DFT results

Formula  Space group  Case  Method  Remark  Result  experiment
CsScS2  #166  -  PBEsol  -  c13 28.29 GPa; c33 112.9 GPa; c44 31.38 GPa; ν_H 0.243; longitudinal wave speed c_L in a polycrystal 4.791 km/s; transverse elastic wave velocity in the polycrystal 2.790 km/s  -
C15H12S4  #18  -  r2SCAN  -  r2SCAN gap without SOC 1.77 eV  -
Ta2GaC  #166  -  r2SCAN  -  interband part of Im ε(ω) at a photon energy of 3 eV 16; interband part of Im ε(ω) at a photon energy of 5 eV 8.5  -
inverse spinel magnesium gallium oxide  #74  -  r2SCAN  -  D_calc 5.35 g/cc; E_hull (compound itself excluded from the hull) 6 meV atom⁻¹; crystal binding energy relative to isolated atoms 5.07 eV atom⁻¹  MgGa2O4 (spinel, Fd-3m): density = 5.298 g/cm³ (X-ray density)
CaPdPtSi2  #119  -  r2SCAN  -  modulus of elasticity in shear 43.8 GPa; Young modulus 117 GPa; negative ratio of transverse to axial strain 0.34; D_calc 7.61 g/cc; bulk modulus 121 GPa; elastic anisotropy index Aᵁ 1.4  -
In2MoO4(TeO3)2  #14  H_{i}  r²SCAN+rVV10 with HSE06 band edges  -  zero-phonon line (ZPL) for hole capture at q = 0 2.66 eV; lattice reorganization energy λ (h⁺ capture, initial q = 0) 0.96 eV; average phonon energy for hole capture in charge state 0 76 meV; lower bound on the Huang–Rhys factor S for hole capture in charge state 0 12.7; classical NMP hole-capture barrier (initial charge state 0) 0.75 eV; luminescence band maximum for radiative capture of a hole by the defect with charge 0 1.69 eV  -
Nb5Si3  P63/mcm  -  PBEsol+DMFT at 600 K with a fixed double counting  -  magnetic-ion contribution to the states at the poorer edge of the DMFT gap (0 if there is no gap or a wide band sets it) 0.00 %  -
K8H3Cl4F  R-3m  -  r²SCAN+rVV10 shifted to the HSE06 gap  -  long-wavelength refractive index 1.55; electronic dielectric constant 2.40; index of refraction n for 589 nm light 1.57; Δn(λ → ∞) 0.004; Δn(589 nm) 0.003; ν_d 34  -
NiMnSb(110) [F-43m]/CdSnAs2(110) [I-42d]  -  -  r²SCAN+rVV10  this method failed a lab check: work of separation  work of separation per unit area 1.75 J/m²  -
RhAlCl6  #5  -  SevenNet-0+D3(BJ) (machine-learned potential)  -  Hill-averaged shear modulus G_H 10.13 GPa; Young's modulus (Voigt–Reuss–Hill average) 25.45 GPa; ν_H 0.256  -
Tl4GeBr6  #128  -  r²SCAN+rVV10  -  calculated minimum direct band gap 2.60 eV; calculated band gap including spin-orbit coupling 2.06 eV  -
MgCrZr2N4  #139  -  r2SCAN  -  D_calc 5.92 g/cc; crystal binding energy relative to isolated atoms 5.94 eV atom⁻¹; total DOS at the Fermi energy 0.207 per eV per atom  -
YB2C2  #127  -  isotropic Eliashberg theory in PBEsol  -  isotropic Eliashberg T_c 1.0 K  superconducting temperature = 1 K (by heat capacity, on a textured polycrystal)
Tl4ZrS4  #2  -  HSE06  -  calculated band-gap energy 2.08 eV  -
MgTiRuIr  #216  (111) plane strained biaxially by +1%  PET-MAD-S 1.6 (machine-learned potential)  -  frequency of the lowest Γ-point optical mode (negative values denote imaginary frequencies) 166.7 cm⁻¹  -
Sr2Zn3Ge  #25  -  r2SCAN  -  absorption cross section per unit volume of a small sphere in water from 400 to 700 nm 25 μm²/μm³; absorption cross section per unit volume of a small sphere in water from 700 to 1350 nm 9.0 μm²/μm³  -